{"compound": "Cs2FeTe3", "space_group": "Cmcm", "method": "r²SCAN+rVV10", "mean atomic volume [Å³/atom]": 39.9}
{"compound": "Rb3(AsF6)Cl2", "space_group": "C2/m", "method": "r²SCAN", "mean atomic volume [Å³/atom]": 24.6}
{"compound": "Cs2Na2OAt2", "space_group": "I4/mmm", "method": "LDA", "mean atomic volume [Å³/atom]": 34.0}
{"compound": "MgSb2Se4", "space_group": "R-3m", "method": "r²SCAN", "mean atomic volume [Å³/atom]": 26.4}
{"compound": "C4H6S3", "space_group": "P2_1/c", "experiment": "volume = 12.31 Å³/atom (150 K, diffraction)", "method": "r²SCAN+rVV10", "mean atomic volume [Å³/atom]": 11.9}
{"compound": "Na2Si4O9", "space_group": "P-1", "method": "r²SCAN+rVV10", "mean atomic volume [Å³/atom]": 13.4}
{"compound": "CsKReBr6", "space_group": "F-43m", "method": "PET-OMat-S (machine-learned potential)", "remark": "not the ground state", "mean atomic volume [Å³/atom]": 35.9}
{"compound": "WSi2", "space_group": "Fddd", "experiment": "WSi2 (I4/mmm): volume = 13.48 Å³/atom (diffraction)", "method": "HSE", "mean atomic volume [Å³/atom]": 13.3}
{"compound": "SrCa3Sn2", "space_group": "Pmc21", "method": "r²SCAN", "mean atomic volume [Å³/atom]": 33.6}
{"compound": "LaPt3Cu2", "space_group": "P6/mmm", "method": "r²SCAN", "mean atomic volume [Å³/atom]": 17.3}
{"compound": "D019 Fe3Sn", "system": "-2.4% biaxial strain in the (0001) plane", "experiment": "unstrained Fe3Sn (P63/mmc): volume = 13.98 Å³/atom (diffraction)", "method": "HSE", "mean atomic volume [Å³/atom]": 14.4}
{"compound": "Pd9Cu2Sn", "space_group": "P4/mmm", "method": "r²SCAN", "mean atomic volume [Å³/atom]": 14.8}
{"compound": "Nb2Ti3V4", "space_group": "P-3m1", "method": "HISS", "mean atomic volume [Å³/atom]": 15.5}
{"compound": "YbFCl", "space_group": "P4/nmm", "system": "at 3 GPa", "method": "r²SCAN", "remark": "doubtful: two programs disagree under PBEsol", "mean atomic volume [Å³/atom]": 15.1}
{"compound": "Ta5Mo3", "space_group": "P4/mmm", "method": "HISS", "mean atomic volume [Å³/atom]": 16.9}
{"compound": "Rb2Li2PuO4", "space_group": "C2/m", "method": "r²SCAN", "mean atomic volume [Å³/atom]": 15.1}
{"compound": "Rh5Ni", "space_group": "P4/mmm", "system": "+1% uniaxial strain along [001]", "method": "HSE", "mean atomic volume [Å³/atom]": 13.1}
{"compound": "MgMnRh14", "space_group": "P4/mmm", "method": "r²SCAN", "mean atomic volume [Å³/atom]": 13.8}
{"compound": "Ba2TlNbO6", "space_group": "R-3", "method": "MACE-MPA-0 (machine-learned potential)", "mean atomic volume [Å³/atom]": 15.7}
{"compound": "CrCo2Ge", "space_group": "P4/mmm", "system": "+0.8% biaxial strain in the (110) plane", "method": "PET-OMat-S (machine-learned potential)", "mean atomic volume [Å³/atom]": 11.9}
{"compound": "InTaO4", "space_group": "C2/c", "experiment": "InTaO4 (P2/c): volume = 11.98 Å³/atom (diffraction)", "method": "r²SCAN", "mean atomic volume [Å³/atom]": 11.7}
{"compound": "Al0.75Sc0.25B2", "space_group": "P6/mmm", "system": "configurationally random alloy", "method": "r²SCAN", "mean atomic volume [Å³/atom]": 8.8}
{"compound": "1T-PtS2", "space_group": "P-3m1", "experiment": "volume = 18.26 Å³/atom (diffraction)", "method": "optB86b-vdW", "mean atomic volume [Å³/atom]": 18.3}
{"compound": "CaThF6", "space_group": "Fm-3m", "method": "HSE", "mean atomic volume [Å³/atom]": 22.7}
{"compound": "In3AlSb4", "space_group": "Pmm2", "method": "GGA-PBEsol", "mean atomic volume [Å³/atom]": 33.1}
{"compound": "Co4Ni4N", "space_group": "I4/mmm", "method": "GGA-PBEsol", "mean atomic volume [Å³/atom]": 9.9}
{"compound": "SrZr0.75Sn0.25O3", "space_group": "Pnma", "system": "configurationally random alloy", "method": "r²SCAN", "mean atomic volume [Å³/atom]": 13.7}
{"compound": "Li2CdSiO4", "space_group": "Pnma", "experiment": "volume = 11.11 Å³/atom (diffraction)", "method": "r²SCAN", "mean atomic volume [Å³/atom]": 11.0}
{"compound": "HgI2Br", "space_group": "P1", "method": "r²SCAN+D3(BJ)", "mean atomic volume [Å³/atom]": 38.2}
{"compound": "cubic perovskite SrFeO3", "method": "HSE", "mean atomic volume [Å³/atom]": 11.3}
{"compound": "Rb8Au3O2", "space_group": "P-1", "method": "r²SCAN", "mean atomic volume [Å³/atom]": 33.6}
{"compound": "Cd2Mg3S2Te3", "space_group": "R3m", "system": "+1% biaxial strain in the (0001) plane", "method": "rSCAN", "mean atomic volume [Å³/atom]": 30.3}